Calculated properties

r²SCAN run on ilmenite-type ZnSiO3 in R-3, No. 148 (remark: without LO-TO splitting) finished: highest Γ-point phonon frequency = 794 cm-1
r²SCAN run on RhSbSe3 in Pnma, No. 62 finished: ratio of bulk to shear moduli (K/G) = 1.68, longitudinal sound velocity vL = 3.49 km s⁻¹, transverse wave speed cT = 2.01 km s⁻¹, Debye-averaged speed of sound = 2.24 km s⁻¹, Debye temperature θD = 234 K, theoretical minimum κL = 0.52 W/(m K)
r²SCAN run on Ta12CoRh3 in Fm-3, No. 202 finished: calculated density = 15.68 g/cm^3, mean nearest-neighbor separation = 2.632 Å, lattice parameter a = 10.24 Å, mean distance between the cobalt site and the 12 closest atoms = 2.840 Å
r²SCAN run on BaTi4S8 in R-3m, No. 166 finished: 5p-projected electron count per Ba site in the occupied bands = 6.0, occupied Ba 5p band centre relative to EF = -13.91 eV, 3d-projected electron count per Ti site in the occupied bands = 2.7, occupied Ti 3d band centre relative to EF = -3.57 eV, 3p-projected electron count per S site in the occupied bands = 4.7, occupied S 3p band centre relative to EF = -3.74 eV
r²SCAN run on LaBe13 in Fm-3c, No. 226 finished: incompressibility = 108 GPa
r²SCAN run on ordered Sc0.2In0.8N in I4/m, No. 87 finished: lowest zone-centre optic mode frequency (negative when imaginary) = 141.5 cm-1
r²SCAN run on Ca4Ta6O19 in I23 finished: calculated smallest valence-to-conduction band separation at the same k-point = 3.30 eV, calculated fundamental gap including spin–orbit effects = 3.31 eV
HSE06 run on In2Ga2AsP2Sb in P2, No. 3, -1% (100) biaxial strain finished: calculated minimum direct band gap = 0.683 eV
r²SCAN run on Ba3SrIrO6 in R-3c, No. 167 finished: Ba phonon band center = 103 cm-1, Sr phonon band center = 161 cm-1, Ir phonon band center = 175 cm-1, O phonon band center = 350 cm-1
r²SCAN+D4 run on K2CuNbS4 in Fddd, No. 70 finished: heat of formation = -1.22 eV atom⁻¹
r²SCAN+rVV10 run on Ba5Bi2 in C2/c, No. 15 finished: number of electrons outside the atoms per formula unit = 0.06
r²SCAN+U run on AlCrV2O6 in R3, No. 146 finished: largest phonon frequency in the Brillouin zone = 729 cm-1, highest zone-centre LO frequency = 712 cm-1, mean phonon frequency = 415 cm-1, Debye temperature from the mean phonon frequency = 795 K, largest phonon DOS gap = 7 cm-1, vibrational energy at 0 K = 77.1 meV/atom
vdW-DF2 run on CdI2-type HfTe2 finished: lattice parameter a = 4.153 Å, c = 7.072 Å; vs experiment: a = 3.95, c = 6.66 Å (hexagonal)
r²SCAN+rVV10 run on Sr2HgIn in Fm-3m, No. 225 finished: heat of formation = -0.57 eV atom⁻¹
r²SCAN run on ScMg2In in Amm2, No. 38 finished: wavelength of the reflectance dip = 400 nm, dip reflectance = 52 %
GGA-PBEsol run on NbAs in I41md finished: atomic volume = 17.1 A^3/atom; vs experiment: volume = 17.39 Å³/atom (diffraction)